First-principles data

[CHGNet 0.3.0 (machine-learned potential)] trigonal MgZn3O4 in P3m1, +2.25% strain applied along the [0001] axis: volume = 12.5 Å³ per atom
[HISS] L12 Ni3Sn: volume = 12.3 Å³ per atom [expt.: volume = 13.03 Å³/atom (diffraction)]
[PET-OMat-S (machine-learned potential)] monoclinic Cd4S3Te in Pm: volume = 28.5 Å³ per atom
[LDA] cubic LiScC in F-43m, +1% strain applied along the [111] axis: volume = 11.9 Å³ per atom
[r²SCAN] tetragonal CeCuPN in P4/nmm: volume = 15.9 Å³ per atom
[r2SCAN+U] tetragonal Sr2CuO2(CO3) in I4/m: volume = 12.7 Å³ per atom
[r2SCAN+U] K3Ba2PuO6 in C2/m: volume = 19.2 Å³ per atom
[r²SCAN] hexagonal Ti3ZnN2 in P63/mmc: volume = 11.9 Å³ per atom